Q: What does r2SCAN+rVV10 give for Rb2CuI2Cl2 [Cmce, no. 64]?
A: The mean atomic volume is 32.8 Å^3/atom.

Q: What does r2SCAN+rVV10 give for MgHf2C [R3m, no. 160]?
A: The mean atomic volume is 18.1 Å^3/atom.

Q: What does r²SCAN give for Ho2Cu2O5 [Pna2_1, no. 33]?
A: The mean atomic volume is 12.9 Å^3/atom.
In the lab, it shows a volume of 13.10 Å³/atom (diffraction).

Q: What does r²SCAN give for Ba4SbTe2Cl [I4/mmm]?
A: The mean atomic volume is 42.6 Å^3/atom.

Task: estimate the HSE06 result for hexagonal Gd2O2S [P-3m1].
Answer: mean atomic volume 17.2 Å^3/atom
When it is measured, the volume is 17.12 Å³/atom (diffraction).

Q: What does LDA give for HgZnSe2 [Pmc21]?
A: The mean atomic volume is 24.7 Å^3/atom.

Q: What does r²SCAN give for CaRu2Ga2C [P4/mmm, no. 123]?
A: The mean atomic volume is 15.5 Å^3/atom.

Task: estimate the r²SCAN result for TaFeRhAl [F-43m, no. 216].
Answer: mean atomic volume 14.1 Å^3/atom